chalcopyrite AgInS2 [I-42d] / hybrid DFT (HSE06) / net moment 0.00 μB per atom
La2MgSb2 [I4/mmm] / DFT (r2SCAN) / mean energy of a set of vacancies 1.17 eV
Y4NiBi [P2_1/m, no. 11] / DFT (r2SCAN) / volume 27.7 Å³ per atom
Cs3O4F [I4/mmm, no. 139], in the unit cell of Rb3O4F / DFT-PBEsol / density of states within about 0.2 eV of the Fermi level 1.058 states/eV per atom
C14H8CuF4N4O4 [P-1, no. 2] / r²SCAN+rVV10 and HSE06 / highest polar longitudinal frequency 3312 cm-1
Cr3Co [Pm-3n, no. 223] / DFT (r2SCAN) / bulk modulus 131 GPa
La5S7 [C2/m, no. 12] / r²SCAN+rVV10 (remark: metallic, and in good metals electrons carry most of the heat) / bulk over shear modulus 2.33 / longitudinal sound speed 4.87 km/s / transverse sound speed 2.54 km/s / mean sound speed 2.84 km/s / Debye temperature 283 K / minimum lattice thermal conductivity 0.62 W/(m K)
PdPt3Cu2 [P-3m1, no. 164] / DFT (r2SCAN) / absorption of a small sphere in water (400 to 700 nm) 16 μm²/μm³ / absorption of a small sphere in water (700 to 1350 nm) 2.9 μm²/μm³
Ba2LaSbO6 [R-3, no. 148] / DFT (r2SCAN) / hole Frohlich coupling 7.98 / mean longitudinal polar phonon 53 meV
Y3Ag2Zn2 [C2/m, no. 12] / DFT (r2SCAN) / interband ε2 (0.5 eV) 73 / interband ε2 (0.75 eV) 55 / interband ε2 (1 eV) 35 / interband ε2 (1.25 eV) 26 / interband ε2 (1.5 eV) 18 / interband ε2 (2 eV) 15
Ta3W2N5 [P-6m2, no. 187], neutral Ta antisite on the W site, 40 atoms per supercell / hybrid DFT (HSE06) / density of states within about 0.4 eV of the Fermi level 0.284 states/eV per atom
SnI2 [C2/m, no. 12], (100) surface plane, terminated by half a plane of Sn, with I beneath, from the bulk band edges / r²SCAN+rVV10 / surface ionization energy 5.33 eV [measured: SnI2 (C2/m): surface ionisation energy 5.64 eV (film, UPS)]
Cs2AuBi [Cmcm, no. 63] / WC / volume 41.1 Å³ per atom
Na2Ti9O19 [C2/m] / DFT (r2SCAN) / distance to the next valence band 0.32 eV
Ag2ScAsSe4 [Imma, no. 74] / N12 / density of states within about 0.4 eV of the Fermi level 0.063 states/eV per atom
Cs2RbBr3 [P-3m1, no. 164] / r²SCAN+rVV10 / electrons per atom (filled shells, Cs 5p) 6.0 / band centre from the valence band top (filled shells, Cs 5p) -6.26 eV / electrons per atom (filled shells, Rb 4p) 6.0 / band centre from the valence band top (filled shells, Rb 4p) -8.69 eV / electrons per atom (filled shells, Br 4p) 5.8 / band centre from the valence band top (filled shells, Br 4p) -0.30 eV